Measurements on In2Zn3S6 (P3m1) find a volume of 22.29 Å³/atom (diffraction). Within SCAN, In2Zn3S6 (P3m1) is found to have a V/N of 21 A^3/atom.